HSE run on tetragonal Bi1 Ga2 P1 [I-42d] finished: theoretical E_gap = 0.55 eV
HSE run on monoclinic Al3 B2 Li1 O10 Si1 [Pc] finished: theoretical E_gap = 8.76 eV
r²SCAN run on hexagonal Hf2 N2 Po1 [P63/mmc] finished: theoretical E_gap = 0.00 eV
HSE run on monoclinic Cl3 F1 Sn2 [C2/m] finished: theoretical E_gap = 3.26 eV
HSE run on hexagonal Mo1 S8 V4 [P63/mmc] finished: theoretical E_gap = 0.00 eV
HSE run on orthorhombic copper germanium sulfide (Cu2GeS3) [Imm2], -1.2% uniaxial strain along [001] (remark: doubtful) finished: theoretical E_gap = 0.73 eV [observed: unstrained Cu2GeS3 (Cc): band gap = 1.59 eV (exciton photoluminescence)]
r²SCAN run on tetragonal Al1 Ge2 Y2 [P4/mbm] finished: theoretical E_gap = 0.00 eV
LDA run on PtNiAuGa [P4mm] finished: theoretical E_gap = 0.00 eV
HSE run on MgTeSe (Se fraction 0.622) [F-43m], random solid solution finished: theoretical E_gap = 2.99 eV
HSE run on L12 VIr3(311) surface, 4.6 Å film finished: theoretical E_gap = 0.00 eV
r²SCAN run on monoclinic Mg1 P6 Pt4 [C2/c] finished: theoretical E_gap = 0.00 eV
r²SCAN run on monoclinic Ag4 F8 Na3 [C2/m] finished: theoretical E_gap = 0.00 eV
LDA run on trigonal S2 Se2 Sn1 Ti1 [P3m1], at 2 GPa finished: theoretical E_gap = 0.00 eV
r²SCAN run on monoclinic Co3 Y7 [P21] finished: theoretical E_gap = 0.00 eV
HSE run on cubic Al1 Cu2 Ti1 [Fm-3m], -1.2% biaxial strain in the (111) plane finished: theoretical E_gap = 0.00 eV
HSE run on monoclinic In1 Np1 S4 Tl2 [P2/m] finished: theoretical E_gap = 0.00 eV
B3LYP run on trigonal lead germanate (Pb5Ge3O11) [P3] finished: theoretical E_gap = 4.15 eV [observed: band gap = 3.2 eV (single crystal, approximate)]
HSEsol run on andradite (Ca3Fe2Si3O12) finished: theoretical E_gap = 3.97 eV
PBEsol+DMFT run on tetragonal Co3 Rh1 Sc4 [P4/mmm] finished: theoretical E_gap = 0.00 eV
GGA-PBEsol run on cubic Au1 Cu7 [Fm-3m] finished: theoretical E_gap = 0.00 eV
HSE run on NiPtO4 [P-3m1], -1% uniaxial strain along [0001] finished: theoretical E_gap = 1.26 eV
HSE run on LiHgBO3 [P-6] finished: theoretical E_gap = 2.49 eV
optB88-vdW run on tetragonal Ag1 Pd2 Pt1 [P4/mmm], on the lattice of MgPtPd2 finished: theoretical E_gap = 0.00 eV
r²SCAN run on tetragonal H5 La2 [I41/amd] finished: theoretical E_gap = 0.00 eV
G0W0 with spin-orbit coupling run on ZrSnS3 [Pnma] finished: theoretical E_gap = 1.99 eV [observed: band gap = 1.21 eV (powder, optical measurement)]
HSE run on X2-Y2SiO5 [C2/c] finished: theoretical E_gap = 6.51 eV [observed: optical gap = 6.69 eV (8 K)]
r2SCAN+D3 run on monoclinic niobium pentafluoride (NbF5) [C2/m] finished: theoretical E_gap = 5.54 eV
HSE run on monoclinic Ba2 Ce1 Li2 S5 [C2/m] finished: theoretical E_gap = 2.18 eV
OFR2 run on ScS4 [P4/mcc] finished: theoretical E_gap = 0.00 eV
HSE run on RbBaMnS4 [P21/m] finished: theoretical E_gap = 1.25 eV
HSEsol run on InAl4Sb5 [I-4] finished: theoretical E_gap = 1.68 eV
HSE run on monoclinic rubidium hydrogen sulfate (RbHSO4) [P21/c] finished: theoretical E_gap = 7.39 eV